Within r2SCAN+rVV10, Co3S4 in C2/m is found to have a mean atomic volume of 14.3 Å3/atom. In experiments on Co3S4 (Fd-3m), the volume is 14.84 Å³/atom (diffraction).

CaPd<sub>2</sub>GeSi in I4mm, #107 was studied in r²SCAN, where its theoretical VBM–CBM gap equals 0.00 eV.

Within r2SCAN+rVV10, the fcc Co (111)/fcc Pt (111) interface is found to have an interface separation energy of 4.59 J m-2, a minimum atom–atom distance between film and substrate of 2.42 Å and a ΔΦ (Co relative to Pt) of -0.52 eV.

Within r²SCAN, gadolinium oxide in R-3, #148 (remark: the magnetic order is undecided) is found to have a maximum atomic magnetic moment μ<sub>max</sub> of 6.85 μ_B, a magnetization of 0.52 T and an energy advantage of parallel spin alignment over the best alternative arrangement of -4.3 meV per magnetic atom.

A sulfur self-interstitial in BaAl<sub>4</sub>S<sub>7</sub> in Pmn2<sub>1</sub>, #31 was studied in r2SCAN with HSE06 band edges, where its no. of unpaired electrons for defect charge +2 equals 0.00, its no. of unpaired electrons for defect charge +1 equals 1, its no. of unpaired electrons for defect charge 0 equals 0.00 and its no. of unpaired electrons for defect charge -2 equals 0.00.

CaLaSn<sub>2</sub> in Amm2, #38 was studied in r²SCAN, where its Δ<sub>SC</sub> equals 0.087 meV, its superconducting London penetration depth equals 97 nm, its coherence length ξ equals 530 nm, its phonon-enhanced Sommerfeld coefficient equals 9.6 mJ/(K² mol of formula units), its D(E<sub>F</sub>) including both spins equals 0.70 per eV per atom and its ω<sub>p</sub> equals 2.5 eV.

Substitutional fluorine on the oxygen site in Y<sub>2</sub>O<sub>3</sub> glass (site-averaged) was studied in HSE (remark: this method failed its lab check; a learned potential made the glass; the carrier often lies away from the defect), where its (+/0) CTL above the VBM equals 4.58 eV, its (+/0) CTL below the CBM equals 0.62 eV, its (0/-) CTL above the VBM equals 4.70 eV, its (0/-) CTL below the CBM equals 0.50 eV, its (+/-) CTL above the VBM equals 4.64 eV and its (+/-) CTL below the CBM equals 0.56 eV.

K<sub>3</sub>Na<sub>3</sub>MnI<sub>8</sub> in R-3m, #166 was studied in r2SCAN+U+rVV10, where its mean combined spin moment of each Mn atom and the polarization it induces equals 5 μ_B.

Ti6Ga2C in P4/mmm was studied in r²SCAN, where its average atomic basin volume of titanium from Bader analysis equals 12.5 Å^3, its average atomic basin volume of gallium from Bader analysis equals 24.0 Å^3 and its average atomic basin volume of carbon from Bader analysis equals 13.3 Å^3.

C<sub>4</sub>H<sub>9</sub>NSe<sub>3</sub> in P2<sub>1</sub>2<sub>1</sub>2<sub>1</sub>, #19 was studied in LDA, where its harmonic mean of the directional hole effective masses equals 1.477 m0.

K<sub>2</sub>AgPbF<sub>6</sub> in P2<sub>1</sub>/c, #14 was studied in r²SCAN, where its theoretical VBM–CBM gap equals 0.00 eV.

Within r2SCAN+rVV10, a neutral missing copper atom in Rb<sub>2</sub>CuNbTe<sub>4</sub> in Fddd, #70 (copper chemical potential at its upper limit) is found to have a formation enthalpy of 1.31 eV.